First-principles data

Calculations on CoFe2V3(PO4)6 (space group P1, #1) with r²SCAN+U yield a cell volume per atom of 12 Å³/atom. Calculations on MgTaNi2 (space group P4/mmm, #123) with r2SCAN meta-GGA yield a cell volume per atom of 14 Å³/atom. With MACE-MPA-0 (machine-learned potential), we obtain for KPrS2 (space group R-3m, #166) a cell volume per atom of 29 Å³/atom. In the lab, it shows a volume of 27.77 Å³/atom (302 K, diffraction). Calculations on Ca2RhCu3 (space group R-3m, #166) with r2SCAN meta-GGA yield a cell volume per atom of 17 Å³/atom. Calculations on CsNb4O10 (space group C2/m, #12) with r2SCAN meta-GGA yield a cell volume per atom of 17 Å³/atom. With r²SCAN+SOC, we obtain for Ga4NP3 (space group Pmm2, #25) a cell volume per atom of 18 Å³/atom. Calculations on Na3CrV3S8 (space group R3m, #160) with r2SCAN meta-GGA yield a cell volume per atom of 19 Å³/atom. Calculations on Rb2Au2HfTe4 (space group C2/m, #12) with DFT (PBEsol) yield a cell volume per atom of 30 Å³/atom. With r2SCAN meta-GGA, we obtain for Nb5N6 (space group P3112, #151) a cell volume per atom of 11 Å³/atom. Experimentally, Nb5N6 (P63/mcm) has a volume of 11.02 Å³/atom (diffraction). With r²SCAN+U, we obtain for CdMn2O4 (space group I41/amd, #141) a cell volume per atom of 12 Å³/atom. With EAM (force field), we obtain for W (space group P6/mmm, #191) (remark: doubtful: it relaxed to a cell whose proportions differ from the given one's by over 8%) a cell volume per atom of 17 Å³/atom. Experiment gives W (Im-3m) a volume of 15.85 Å³/atom (diffraction). With r²SCAN+U, we obtain for MnCl2F (space group C2/m, #12) a cell volume per atom of 21 Å³/atom. With r²SCAN+D3(BJ)-ATM, we obtain for C2H3N (space group P21/c, #14) (P = 1.5 GPa) a cell volume per atom of 9 Å³/atom. As measured, C2H3N (P21/c) at ambient pressure has a volume of 11.06 Å³/atom (201 K, diffraction). With r²SCAN+rVV10, we obtain for La3PSe6 (space group Cmc21, #36) a cell volume per atom of 30 Å³/atom. Calculations on LaSbO4 (space group I41/a, #88) with r2SCAN meta-GGA yield a cell volume per atom of 14 Å³/atom. With MACE-MPA-0 (machine-learned potential), we obtain for K6Zn3O (space group C2/m) a cell volume per atom of 38 Å³/atom.